Simulation summary

We ran r²SCAN on Ca2AgF6 in P-1, no. 2 and found that its mean Ag spin magnetic moment including the spin polarization it induces is 1 μB.

We ran r²SCAN+rVV10 on a (010) slab of Ca3In2As4 in Pnnm, no. 58 (top layer Ca, then As) and found that its average surface stress (fxx + fyy)/2 (positive in tension) is 0.0 N/m.

When BiZnO2F in P4mm is calculated with r²SCAN+rVV10, the F_vib(50 K) is 50 meV per atom, the F_vib(100 K) is 47 meV per atom, the F_vib(200 K) is 33 meV per atom, the F_vib(298 K) is 10 meV per atom, the F_vib(600 K) is -99 meV per atom and the F_vib(1000 K) is -301 meV per atom.

We ran PBEsol on W3VCN in Imm2 (+3% biaxial strain in the (010) plane, other dimensions held) and found that its lowest optical-branch frequency at the BZ center (negative for an imaginary mode) is 85.88 cm-1.

When ZnAgGaTe3 in Cm, no. 8 is calculated with r²SCAN, the lowest optical-branch frequency at the BZ center (negative for an imaginary mode) is 32.79 cm-1, the mean κ_lat (T = 300 K) is 3.339 W/m-K and the κl,avg (300 K, no isotope scattering) is 3.370 W/m-K.

When SmRh4B4 in P4_2/nmc, no. 137 is calculated with r²SCAN, the number of 5d electrons per samarium atom in filled states is 2.0, the centroid of the occupied Sm 5d PDOS (EF = 0) is -3.55 eV, the number of 4d electrons per rhodium atom in filled states is 8.1, the centroid of the occupied Rh 4d PDOS (EF = 0) is -3.51 eV, the number of 2p electrons per boron atom in filled states is 2.4 and the centroid of the occupied B 2p PDOS (EF = 0) is -4.64 eV.

When non-crystalline Fe65Co18Nb17 is calculated with r²SCAN (remark: a learned potential made the glass; this method failed its lab check), the lattice thermal conductivity at 300 K is 0.86 W/m-K.

We ran r²SCAN on Ca2LaNi2 in C2/c, no. 15 and found that its number of 5d electrons per lanthanum atom in filled states is 2.6, its centroid of the occupied La 5d PDOS (EF = 0) is -1.59 eV, its number of 4f electrons per lanthanum atom in filled states is 0.2, its centroid of the occupied La 4f PDOS (EF = 0) is -1.39 eV, its number of 3d electrons per nickel atom in filled states is 9.0 and its centroid of the occupied Ni 3d PDOS (EF = 0) is -1.67 eV.

When Pd2CrO6 in P-1, no. 2 is calculated with r²SCAN+rVV10, the in-plane effective mass of holes is 1.9 m_0, the valence-band density-of-states effective mass is 4.4 m_0, the effective density of states in the valence band at 300 K is 2.3e+20 per cm³, the energy offset ΔE to the next same-spin valence band is 0.00 eV and the energy distance to the opposite-spin VBM is 0.14 eV.

We ran r²SCAN on LaRh2Ga2 in I4/mmm (remark: metallic, and in good metals electrons carry most of the heat) and found that its B/G is 2.34, its longitudinal speed of sound is 4.48 km/s, its vt is 2.34 km/s, its average speed of sound is 2.62 km/s, its θ_Debye is 293 K and its κ_min is 0.72 W/m-K. In the lab, LaRh2Ga2 (P4/nmm) shows a Debye temperature of 220 K (polycrystal, calorimetric, relaxation calorimetry).

We ran r²SCAN+rVV10 on a film of hexagonal Co(0001) on tetragonal CuAl2(110) and found that its work per unit area to separate the interface into two free surfaces is 3.66 J m-2, its closest atomic contact across the interface is 2.43 Å and its CPD is 0.686 eV.

We ran r²SCAN on beta-manganese monoboride (remark: another defect is cheaper) and found that its minimum swap energy ΔE_swap over pairs of unlike atoms is 7.79 eV.

When a Ba0.5Ca0.5SnO3/SrHfO3 heterostructure, pseudomorphic on KTaO3(001) is calculated with a dielectric-dependent hybrid + spin-orbit coupling, the valence band lineup (first layer measured from the second layer) is -0.285 eV, the theoretical Eg(first layer) is 4.21 eV and the theoretical Eg(second layer) is 6.31 eV.

When BaYSn in P4/nmm is calculated with r²SCAN, the number of 5p electrons per tin atom in filled states is 3.8 and the centroid of the occupied Sn 5p PDOS (EF = 0) is -1.63 eV.

We ran r²SCAN on Sc5Sb in P-62m, no. 189 and found that its total magnetic moment per atom is 0.2 μ_B/atom.

When Mg5Rh6As in Immm, no. 71 is calculated with r²SCAN, the ωp is 4.58 eV, the Fermi-surface rms average of vF is 6.20 ×10⁵ m/s, the product of electrical resistivity ρ and carrier mean free path λ is 15.1 ×10⁻¹⁶ Ω m², the smallest intraband plasma frequency is 4.10 eV, the largest principal value of ωp is 4.85 eV and the ρ0λ along the best axis is 13.4 ×10⁻¹⁶ Ω m².

We ran LDA on Rb2HCl in P4/mmm, no. 123 and found that its average electron effective mass is 0.53 m_0.

We ran r²SCAN on La6MgIn5 in Cmmm, no. 65 and found that its ρλ figure of merit along the worst transport axis is 35.7 ×10⁻¹⁶ Ω m².

When a Te-on-Hg antisite in ordered Hg0.125Cd0.875Te in F-43m, no. 216 is calculated with HSE06 (remark: further charges may be stable), the (+1/+2) level relative to the valence band maximum is 0.24 eV, the (+1/+2) level's depth below the conduction band minimum is 1.04 eV, the (0/+1) level relative to the valence band maximum is 0.36 eV and the (0/+1) level's depth below the conduction band minimum is 0.91 eV.

We ran SevenNet-0 (machine-learned potential) on wolframite nickel tungsten oxide ((010)-plane biaxial strain: +2%) and found that its ΔE vs. the undeformed cell is 5.726 meV per atom and its mean in-plane stress (negative in compression) is 4.076 GPa.

When a film of rhombohedral BaSiF6(11-20) on cubic Cs2SnCl6(111) is calculated with r²SCAN+rVV10, the work per unit area to separate the interface into two free surfaces is 0.311 J m-2, the closest atomic contact across the interface is 2.87 Å and the interfacial dipole is 0.630 eV.

We ran HSE06 on Sb on Te's site in Te2SO7 in Pmn21 and found that its (-1/+1) level relative to the valence band maximum is 1.79 eV and its (-1/+1) level's depth below the conduction band minimum is 3.16 eV.

We ran r²SCAN+rVV10 on CoPdTe4 in C2/m and found that its absolute value of eQV_zz/h at the palladium nucleus is 35.8 MHz and its position of the highest-frequency peak in the palladium NQR spectrum is 10.3 MHz.

We ran r²SCAN on LaCu6Ge2 in P4/mmm, no. 123 and found that its absorptive part of the interband relative permittivity at 0.5 eV is 72, its absorptive part of the interband relative permittivity at 0.75 eV is 43, its absorptive part of the interband relative permittivity at 1 eV is 27, its absorptive part of the interband relative permittivity at 1.25 eV is 23, its absorptive part of the interband relative permittivity at 1.5 eV is 20 and its absorptive part of the interband relative permittivity at 2 eV is 17.